Simulation summary

We ran r2SCAN on orthorhombic V2Co3Ga (Cmmm) and found that its magnitude of C_Q(Ga) is 23.0 MHz and its position of the highest-frequency peak in the gallium NQR spectrum is 11.8 MHz.
When MgPTe3 (C2/m) (at 600 K) is calculated with r2SCAN+rVV10, the median group velocity of heat-carrying phonons along the direction of highest thermal conductivity is 1.6 km/s and the κ-weighted median phonon lifetime for transport along the most conductive direction is 7.6 ps.
When Ba(ClO4)2 (Fddd) is calculated with r2SCAN, the Fröhlich α (electrons) is 4.76, the electron polaron stabilization energy is 157 meV, the electron polaron mass is 2.1 m0, the Frohlich coupling strength for holes is 17.9 and the effective LO phonon energy ħω_LO is 31 meV.
When orthorhombic MgThSe3 (Cmcm) is calculated with r2SCAN, the magnesium electric field gradient (V_zz) is -1.66 ×10²¹ V/m², the η_Q(Mg) is 0.04, the magnitude of C_Q(Mg) is 7.99 MHz, the position of the highest-frequency peak in the magnesium NQR spectrum is 2.40 MHz, the thorium electric field gradient (V_zz) is -17.6 ×10²¹ V/m² and the η_Q(Th) is 0.38.
We ran DD-RSH-CAM on a Li interstitial defect in cubic UO3 (Pm-3m) (remark: The perfect crystal gains by a distortion that a defect or a carrier set off in another calculation, so it is probably unstable at 0 K, and these numbers are for the undistorted form) and found that its transition level ε(0/+) measured from the VBM is 2.00 eV and its transition level ε(0/+) measured down from the CBM is 2.53 eV.
We ran HSE06 on trigonal EuBr2 (P-3m1) and found that its computed bandgap energy is 3.18 eV.
When tetragonal Mg2AgAu (P4/mmm) is calculated with r2SCAN, the orbital-resolved DOS at E_F for Ag 4d (eV⁻¹ per Ag atom) is 0.026 and the orbital-resolved DOS at E_F for Au 5d (eV⁻¹ per Au atom) is 0.043.
When the SrTiO3/KTaO3 heterojunction on SrTiO3(001) is calculated with a dielectric-dependent hybrid with spin–orbit coupling (remark: this method failed a lab check: barrier for electrons), the E_c(KTaO3) - E_c(SrTiO3) is -0.121 eV.
When NbIr(100) (P4/mmm)/V3Si(100) (Pm-3n), lattice match 2 is calculated with r2SCAN+rVV10, the work of interfacial separation is 5.15 J/m2, the shortest nearest-neighbor distance across the interface is 2.28 Å and the Φ(NbIr) − Φ(V3Si) is 0.823 eV.
When Pbcn Mo2C(010) on P63/mmc V2AlC(0001) is calculated with r2SCAN+rVV10, the work of interfacial separation is 5.31 J/m2, the shortest nearest-neighbor distance across the interface is 2.04 Å and the Φ(Mo2C) − Φ(V2AlC) is -0.52 eV.
When hexagonal Hf2InN (P63/mmc) (under biaxial strain of +3% in the (11-20) plane, other dimensions fixed) is calculated with PBEsol, the lowest zone-center optical phonon frequency (negative if imaginary) is 44.15 cm-1.
When perovskite CdSnO3 (gap: HSE06, wavelength: 589, thickness: 500) is calculated with r2SCAN with independent particles and HSE06's gap, the spread in the absorption edge across light polarizations is 0.18 eV, the α(589 nm) is 0.00 per μm, the photovoltaic efficiency limit for an absorber thickness of 500 nm is 2.2 % and the high-frequency dielectric constant ε_∞ in the independent-particle approximation is 4.15.
We ran a hybrid's calculation of manganese's light (HSE06 ΔSCF on r2SCAN+U's structure, scaled to measurement) on tetragonal CaZr(AsO4)(PO4) (I-4m2) and found that its Mn²⁺ emission energy is 2.54 eV.
We ran PET-OMat-S (machine-learned potential) on TaNbCN (Pmma) and found that its lowest zone-center optical phonon frequency (negative if imaginary) is 128.5 cm-1.
We ran r2SCAN+rVV10 on monoclinic Ba2BiUS6 (C2/m) and found that its ΔE_hull is 0.0 meV/atom, its cohesive energy is 4.85 eV per atom, its density ρ is 5.44 g/cm3 and its E_form (SOC) is -1.677 eV per atom.
When tetragonal Zr4AgIn3 (P4/mmm) is calculated with r2SCAN, the second-order elastic constant C33 is 142.2 GPa, the second-order elastic constant C44 is 75.85 GPa, the Poisson's ratio (Hill) is 0.296, the polycrystalline longitudinal elastic wave velocity v_l is 4.591 km/s, the S-wave velocity of the polycrystalline material is 2.472 km/s and the Debye temperature from elastic constants is 296.1 K.
We ran r2SCAN+rVV10 on P63/mmc Be(0001) on Pm-3m LaZn(111) and found that its work of interfacial separation is 2.51 J/m2, its shortest nearest-neighbor distance across the interface is 2.34 Å and its Φ(Be) − Φ(LaZn) is 2.21 eV.
We ran PBEsol on a thin film exposing the (0001) face of NbNi3 (thickness of about 13 Å, with substitution of the outermost Nb by Ti) and found that its vacuum work function is 4.88 eV.
We ran r2SCAN on triclinic BiInTa2O8 (P-1) and found that its volume per atom is 12.8 Å3/atom.
We ran r2SCAN shifted to the HSE06 gap on rhombohedral CaBi2InO6 (R3) and found that its computed onset–gap separation (E_onset − E_gap) is 0.64 eV, its direct absorption edge (α = 10 μm⁻¹) is 1.48 eV, its linear absorption coefficient (direct transitions, 589 nm) is 0.21 per μm and its ideal solar cell efficiency for a 0.5 μm thick absorber with direct absorption only is 10.2 %.
We ran full matrix elements in PBEsol, on HSE06's bands on Bi2OS2 (P4/nmm) and found that its full-matrix-element electron mobility is 240 cm²/(V s).
We ran r2SCAN on Ca2Mg7 (R-3m) and found that its density of states at the Fermi level is 0.52 per eV per atom.
We ran r2SCAN+rVV10 on a-IWO (In:W = 83:17) (remark: a learned potential made the glass) and found that its Cahill-Pohl lower limit to the thermal conductivity at room temperature is 0.81 W/m·K, its high-temperature limit of the Cahill-Pohl minimum thermal conductivity is 0.88 W/m·K, its longitudinal wave velocity is 4.47 km/s and its transverse sound velocity is 2.22 km/s.
We ran HSE06 on a C-on-O substitution in monoclinic MgTeO4 (P2/c) (4g site at (0.28, 0.4, 0.07)) and found that its transition level ε(+/2+) measured from the VBM is 0.08 eV, its transition level ε(+/2+) measured down from the CBM is 3.53 eV, its transition level ε(0/+) measured from the VBM is 2.17 eV, its transition level ε(0/+) measured down from the CBM is 1.45 eV, its transition level ε(2-/0) measured from the VBM is 3.28 eV and its transition level ε(2-/0) measured down from the CBM is 0.33 eV.